Calculated properties

K4PdP2I2 (space group Cmcm) was studied in HSE06, where its theoretical band gap equals 2.10 eV. kieserite-type ZnSeO₄·H₂O was studied in HSE06, where its theoretical band gap equals 5.14 eV. Within HSE06, KLaF₄ (potassium lanthanum tetrafluoride) (space group I4₁/amd) is found to have a theoretical band gap of 9.33 eV. Within r2SCAN+rVV10, D022 TaPt₃ (space group I4/mmm) is found to have a theoretical band gap of 0.00 eV. Within HSE06, Rb₂HfS₃ (space group P6₃/mcm) is found to have a theoretical band gap of 1.90 eV. Within DD-r2SCANH with spin-orbit coupling, TlGa2ClF6 (space group Cm) is found to have a theoretical band gap of 6.47 eV. NiFe₂SnS₆ (space group P-3m1) was studied in HSE06, where its theoretical band gap equals 1.15 eV. TlHCO₂ (thallous formate) (space group Cmcm) was studied in HSE06, where its theoretical band gap equals 4.12 eV. Within r2SCAN, the (100) surface of LaBC (space group I4mm) (8.0 Å film) is found to have a theoretical band gap of 0.58 eV. Within PBE+D3, HgZnS₂ (space group P3m1) (remark: doubtful: so small a gap may close between the k-points) is found to have a theoretical band gap of 0.04 eV. Experimentally, Li2ZrTeO6 (R3) has a band gap of 4.08 eV. Within r2SCAN, Li2ZrTeO6 (space group R3) is found to have a theoretical band gap of 3.75 eV. When SnS2 (hexagonal, P-3m1) is measured, the band gap is 2.3 eV. SnS2 (space group Fd-3m) was studied in HSE06, where its theoretical band gap equals 1.98 eV. In the lab, WTe2 (1T' monolayer, Pmn21) shows a band gap of 0.06 eV (monolayer, film, ARPES). Within LDA (VWN), WTe₂ (tungsten(IV) telluride) (space group R3m) is found to have a theoretical band gap of 0.86 eV. KNaV2O6 (space group C2/c) was studied in r2SCAN+U, where its theoretical band gap equals 3.65 eV. Within PW91, Fe₃AlH (space group Pm-3m) (FM state) is found to have a theoretical band gap of 0.00 eV. GeNb₂Te₄ (space group P2₁/c) was studied in HSE06, where its theoretical band gap equals 0.20 eV. In the lab, CdP2 (P43212) shows a band gap of 2.06 eV (single crystal, 300 K). Within HSE06, CdP₂ (cadmium diphosphide) (space group Pna2₁) is found to have a theoretical band gap of 2.12 eV. The (0001) face of WMo₃ (space group R-3m) (thickness t = 4.5 Å) was studied in PBEsol, where its theoretical band gap equals 0.00 eV. Within r2SCAN+rVV10, Sc3GaN4 (space group Pm-3m) is found to have a theoretical band gap of 0.00 eV. As measured, Mg3As2 (cubic, Ia-3) has a band gap of 2.6 eV. β-trimagnesium diarsenide (space group P-3m1) was studied in HSE06, where its theoretical band gap equals 1.51 eV. LaBiAl₂O₆ (space group R3) was studied in HSE06, where its theoretical band gap equals 4.69 eV. half-Heusler ScPtSb (space group F-43m) was studied in HSE06, where its theoretical band gap equals 1.04 eV. Within r2SCAN, Mn₄Ni₃CuSb₄ (space group P-43m) is found to have a theoretical band gap of 0.00 eV. Experiment gives In0.5Ga0.5N (alloy, wurtzite, P63mc) a band gap of 1.75 eV (film, 295 K, optical absorption). InGaN₂ (space group P3m1) was studied in GW (G₀W₀@PBE), where its theoretical band gap equals 0.95 eV. Within HSE06, Li₅BiO₅ (space group C2/m) is found to have a theoretical band gap of 3.22 eV. Ti₂MnRh₅B₂ (space group P4/mbm) was studied in r2SCAN, where its theoretical band gap equals 0.00 eV. IrPS (space group Pca21) was studied in HSE06, where its theoretical band gap equals 2.55 eV. LuSi₂NbO₈ (space group I-4m2) ((100)-plane biaxial strain: +3.6%, cell clamped out of plane) was studied in PBEsol, where its theoretical band gap equals 2.51 eV. Within PBEsol, Mg₂CuZnO₄ (space group Amm2) is found to have a theoretical band gap of 0.00 eV. HgPtSeS (space group P2₁) was studied in HSE06 with spin-orbit coupling, where its theoretical band gap equals 1.71 eV. Within HSE06@PBE, an atomically thin sheet of SnGeS₂ (space group Pmc2₁) (thickness of 5 layers) is found to have a theoretical band gap of 0.78 eV. Within HSE06+D3, baddeleyite-type scandium oxide fluoride is found to have a theoretical band gap of 6.48 eV.